SrGeF (space group R3̄m) | PBEsol+D3 | lowest optical phonon at the zone centre (negative if imaginary) 91.30 cm⁻¹
Sc3Cu4Ge4 (space group Immm) | DFT-r2SCAN | mean Bader basin volume (Sc) 11.3 Å³ | mean Bader basin volume (Cu) 14.0 Å³ | mean Bader basin volume (Ge) 20.8 Å³
FeBeSi (space group Fdd2) | DFT-r2SCAN | hole mass (along a) 1.8 m_e | hole mass (along c) 4.8 m_e | hole mass (along b) 5.7 m_e
Rh3In2S2 (space group R-3m) | DFT-r2SCAN | field gradient Vzz (Rh) -0.89 ×10²¹ V/m² | field gradient's asymmetry (Rh) 0.70 | field gradient Vzz (S) -3.90 ×10²¹ V/m² | field gradient's asymmetry (S) 0.00 | quadrupole coupling size (S) 6.54 MHz | highest NQR line (S) 3.27 MHz
CaFeCoGe2 (space group I-4m2) | DFT-r2SCAN | electrons per atom (filled shells, Ge 4p) 3.4 | band centre from the Fermi level (filled shells, Ge 4p) -3.25 eV
La₂YCoIn (space group P4/mmm) | DFT-r2SCAN | field gradient Vzz (Co) -10.7 ×10²¹ V/m² | field gradient's asymmetry (Co) 0.00 | quadrupole coupling size (Co) 108 MHz | highest NQR line (Co) 23.2 MHz | field gradient Vzz (In) -0.98 ×10²¹ V/m² | field gradient's asymmetry (In) 0.00
stannite-type Cu₂HgGeS₄ | DFT-PBEsol | lowest optical phonon at the zone centre (negative if imaginary) 44.63 cm⁻¹ | mean lattice thermal conductivity at 300 K 2.408 W/(m K) | lattice thermal conductivity across the c axis at 300 K 2.701 W/(m K) | mean lattice thermal conductivity at 300 K with a single isotope of each element 2.428 W/(m K)
Mg₃Pd₂Ga₂ (space group R3̄m) | DFT-r2SCAN | volume 17.0 Å³/atom
CaY₂Zn₂ (space group Cmcm) | DFT-r2SCAN | interband ε2 (0.5 eV) 76 | interband ε2 (0.75 eV) 47 | interband ε2 (1 eV) 28 | interband ε2 (1.25 eV) 19 | interband ε2 (1.5 eV) 15 | interband ε2 (2 eV) 14
Zr7N8 (space group Fm-3m), spin-orbit: if heavy | DFT-r2SCAN | resistivity at 300 K of a square wire 8 nm wide in r2SCAN, with any correction for spin-orbit coupling 27.3 μΩ cm
Pb₅HgO₆ (space group C2/m) | optB88-vdW (remark: doubtful: it includes the strain energy of another functional's geometry) | formation energy -1.06 eV/atom
Ca₃FeN₃ (space group P6₃/m) | DFT-r2SCAN | calculated band gap 0.00 eV
NiUSe₃(0 1 0) surface (space group Pnma), top layer Ni, then Se and, on the other side, top layer Se, then USe | DFT-r2SCAN | mean surface energy 0.68 J/m² | mean tensile surface stress averaged over directions 1.2 N/m
BiCoO(AsO₄) (space group P1̄) | r2SCAN+U | isochoric specific heat at 298 K 0.361 J/(g K)
zircon-type YVO₄, r2SCAN-optimized structure | LC-ωPBE | calculated band gap 9.96 eV; vs lab value: band gap 3.8 eV (zircon, single crystal, optical absorption and reflectance)
HfAs₈O₁₈ (space group C2/c), S at the O position, 8f site at (0.2, 0.44, 0.56) | DFT-HSE06 | transition level above valence band (+4/+3) 0.75 eV | transition level below conduction band (+4/+3) 4.40 eV | transition level above valence band (+3/+2) 0.90 eV | transition level below conduction band (+3/+2) 4.25 eV | transition level above valence band (+2/0) 1.14 eV | transition level below conduction band (+2/0) 4.01 eV
Rb₂CrSnBr₆ (space group I4/mmm) | r2SCAN+U+rVV10 | volume 33.2 Å³/atom
K2NiF4-type Ca₂GeO₄ (space group I4/mmm), uniaxially strained by +1.5% along [110], zero transverse strain | PET-OMAD-S+D3(BJ) (machine-learned potential) | energy relative to the unstrained cell 2.013 meV/atom | uniaxial stress, positive in tension 3.724 GPa
CaTaO2N (space group Pmc21) | DFT-r2SCAN | volume 12.3 Å³/atom
BiIn₃S₄ (space group Cc), mobile electrons | HSE06+SOC | highest power factor over relaxation time (300 K) 2.2 ×10¹⁰ W/(m K² s) | highest power factor over relaxation time (600 K) 5.8 ×10¹⁰ W/(m K² s) | highest power factor over relaxation time (900 K) 10 ×10¹⁰ W/(m K² s)
ordered Cd₀.₇₅Zn₀.₂₅O (space group Pmn2₁), vacancy on the Cd sublattice, Wyckoff position 2a at (0, 0.16, 0), chemical potentials most favourable to the defect | r2SCAN with HSE06 band edges (remark: further charges may be stable) | formation energy with Fermi level at valence band top (charge +2) 3.10 eV | formation energy with Fermi level at valence band top (charge +1) 3.90 eV | formation energy with Fermi level at valence band top (charge 0) 4.88 eV | formation energy with Fermi level at valence band top (charge -1) 4.96 eV | formation energy with Fermi level at valence band top (charge -2) 5.87 eV
La₅Pd₅Ag₂ (space group C2/m) | DFT-r2SCAN | resistivity times mean free path along worst axis 34.9 ×10⁻¹⁶ Ω m²
V₂InC (space group P6₃/mmc) | phonons alone in r2SCAN, at 300 K | mean free path of electrons at 300 K in r2SCAN, with any correction for spin-orbit coupling 5.4 nm | phonon-limited resistivity at 300 K in r2SCAN, with any correction for spin-orbit coupling 26.68 μΩ cm
Nb₃S₂ (space group I4/mmm) | DFT-r2SCAN | resistivity at 300 K (a) 23 μΩ cm | resistivity at 300 K (c) 230 μΩ cm
FePt4Pd3 (space group I4/mmm) | r2SCAN-L | formation energy -0.13 eV/atom
BeIn₂S₄ (space group I4̄2m), calculated at 600 K | DFT-r2SCAN | frequency below which heat is carried (50%) 34 cm-1 | frequency below which heat is carried (90%) 74 cm-1
Mg₂Ga₇Al₂ (space group P1̄) | DFT-r2SCAN | reflectance (450 nm) 79 % | reflectance (550 nm) 78 % | reflectance (633 nm) 77 % | reflectance (650 nm) 77 %
Pnma CaTiO3(010) on Pbca PdS2(001) | r2SCAN+rVV10 | work of separation 0.75 J/m² | shortest distance across 2.70 Å | interface dipole 0.52 eV
a-Ge₂₇Si₁₄Sb₁₁Se₄₈ (at.%) | r2SCAN+D3 (remark: a learned potential made the glass) | formation energy -0.156 eV/atom
MnTiVSe4 (space group Cm) | DFT-HSE06 | electronic permittivity 12.2 | refractive index 3.49 | birefringence 0.690 | reflectance below the gap 0.307 | electronic polarisability 26.8 Å³ per formula unit
SrCaMnS₃ (space group Pnma) | DFT-r2SCAN | quadrupole coupling size (Ca) 1.87 MHz | highest NQR line (Ca) 0.387 MHz | field gradient Vzz (Mn) 1.05 ×10²¹ V/m² | field gradient's asymmetry (Mn) 0.29 | quadrupole coupling size (Mn) 8.37 MHz | highest NQR line (Mn) 2.47 MHz
ZnInPS (space group R3m), H interstitial defect, in the growth limit that most favours this defect | r2SCAN with HSE06 band edges | formation energy with Fermi level at valence band top (charge +1) 0.85 eV | formation energy with Fermi level at valence band top (charge -1) 3.03 eV